Simulation summary

monoclinic ordered V$_2$In$_{0.5}$Ga$_{0.5}$ (space group C2/m) was studied in r2SCAN+SOC, where its energy of formation equals -0.10 eV per atom.

orthorhombic Ga$_4$Ir$_5$La$_2$ (space group Fmmm) was studied in r²SCAN, where its unscreened plasma energy of free electrons equals 3.41 eV, its least unscreened plasma energy over polarisations equals 2.02 eV, its lowest plasmon equals 12.85 eV, its plasmonic quality −ε1/ε2 at 633 nm equals 0.01, its sunlight absorbed by an opaque piece equals 42 % and its daylight through a 10 nm film equals 30 %.

Within r2SCAN+rVV10, monoclinic CeRbP$_2$S$_6$ (space group P2$_1$/c) is found to have a site moments (Ce) of 0.99 μB.

cubic Rh$_5$AgS$_8$ (space group F$\bar{4}$3m) was studied in r²SCAN, where its nearest neighbours (Rh–S) equals 2.33 Å and its nearest neighbours (Ag–S) equals 2.43 Å.

Within PET-MAD-S 1.6 (machine-learned potential), monoclinic CuAuRb$_2$Se$_2$ (space group C2/m) (ε_[100] = +1%, uniaxial) is found to have an energy relative to the unstrained cell of 0.303 meV/atom and a uniaxial stress, positive in tension of 0.282 GPa.

Na3GaSn3S8 (space group R-3m) was studied in HSE06, where its calculated band gap equals 0.00 eV.

monoclinic CeTl$_3$Sb$_2$Se$_6$ (space group C2/m) was studied in r2SCAN+rVV10, where its electrons per atom (filled shells, Tl 6s) equals 1.9, its band centre from the valence band top (filled shells, Tl 6s) equals -5.34 eV, its electrons per atom (filled shells, Tl 6p) equals 1.0, its electrons per atom (filled shells, Ce 5d) equals 1.8, its electrons per atom (filled shells, Ce 4f) equals 1.2 and its band centre from the valence band top (filled shells, Ce 4f) equals -0.21 eV.

Within HSE06, Li$_{\mathrm{Ca}}$ in tetragonal Mg$_2$Ca$_2$GeSi (space group P4mm) (1b (0.5, 0.5, 0.31)) is found to have a transition level above valence band (0/-1) of 0.01 eV and a transition level below conduction band (0/-1) of 0.48 eV.

Within r2SCAN+rVV10 with HSE06 band edges, 1L WSe$_2$ contacted by Y(0001) (remark: this method failed a lab check: a barrier's change between two contacts, against spectra) is found to have an electron barrier of 0.847 eV and a hole barrier of 0.903 eV.

tetragonal CoGe$_4$O$_{10}$ (space group P4$_2$/mnm) was studied in r2SCAN+U, where its bulk modulus equals 254 GPa.

trigonal Cr$_2$GaCsO$_8$ (space group P$\bar{3}$m1) was studied in r²SCAN, where its mean Bader charge (Cs) equals 0.93 e, its mean Bader charge (Ga) equals 2.13 e, its mean Bader charge (Cr) equals 2.22 e and its mean Bader charge (O) equals -0.94 e.

Within HISS, Br$_{\mathrm{O}}$ (site 1 of 3) in monoclinic SiO$_2$ (space group C2/c) (dopant: Br, 8.33%) is found to have a calculated gap between filled and empty levels of 3.214 eV, a net spin moment of the cell of 1 μB and a largest spin moment on one atom of 0.144 μB.

Within r2SCAN with HSE06 band edges, N on S's site in Cu2BeSnS4 (space group I-42m) is found to have a unpaired electrons (charge 0) of 1 and a unpaired electrons (charge -1) of 0.00.

trigonal MnCoZn$_2$O$_4$ (space group P3m1) was studied in r2SCAN+U, where its calculated least direct gap equals 0.77 eV.

Within r2SCAN+U and HSE06, Mn3Cr2Si3O12 (space group Ia-3d) is found to have an electronic permittivity of 3.64, an ionic permittivity of 9.03, a refractive index of 1.91, a birefringence of 0.000, a reflectance below the gap of 0.098 and an electronic polarisability of 22.8 Å³ per formula unit.

F on O's site in alpha-Sr3(PO4)2 (space group R-3m) (site 6c at 0 0 0.33) was studied in HSE06 (remark: further charges may be stable), where its transition level above valence band (+1/-1) equals 4.99 eV and its transition level below conduction band (+1/-1) equals 2.45 eV.

Within r2SCAN+U, MgMnO3 (space group Pnma) is found to have an energy above hull of 71 meV/atom and a density of 4.64 g/cm³.

Within r2SCAN+rVV10, trigonal Nb$_2$CTeSe (space group P3m1) is found to have a field gradient Vzz (C) of 0.21 ×10²¹ V/m², a field gradient's asymmetry (C) of 0.00, a field gradient Vzz (Te) of -21.3 ×10²¹ V/m², a field gradient's asymmetry (Te) of 0.00, a field gradient Vzz (Se) of -6.43 ×10²¹ V/m² and a field gradient's asymmetry (Se) of 0.00.

monoclinic Zn$_2$O$_2$F$_4$ (space group C2/m) was studied in r2SCAN+rVV10, where its elastic constant (C11) equals 106 GPa, its elastic constant (C12) equals 42.2 GPa, its elastic constant (C13) equals 16.0 GPa, its elastic constant (C22) equals 104 GPa, its elastic constant (C23) equals 16.4 GPa and its elastic constant (C33) equals 26.2 GPa.

Within r2SCAN+rVV10, triclinic Sn$_2$CdSrCl$_8$ (space group P$\bar{1}$) is found to have an energy above hull of 67 meV/atom, a cohesive energy of 3.36 eV/atom, a density of 3.48 g/cm³ and a formation energy with spin-orbit coupling of -1.631 eV/atom.

Au6NiBi (space group P4/mmm) (on the lattice of Pd6NiBi) was studied in HSE03, where its density of states within about 0.2 eV of the Fermi level equals 0.264 states/eV per atom.

Within r2SCAN+rVV10, monoclinic PmLaBr$_5$ (space group P2$_1$/m) is found to have a net moment without 4f moments of 0.00 μB per formula unit.

triclinic C$_{16}$H$_{15}$N$_3$O$_2$S (space group P$\bar{1}$) was studied in r2SCAN+rVV10, where its volume equals 9.3 Å³ per atom.

Within HSE06, monoclinic VFeO$_4$ (space group C2/m) (remark: not the ground state) is found to have a largest spin moment on one atom of 4.125 μB. Measurements on VFeO4 (P-1) find an ordered moment of 4.51 μB (for Fe, the largest of three sites, along the ellipse's major axis, at 2 K, by neutron diffraction).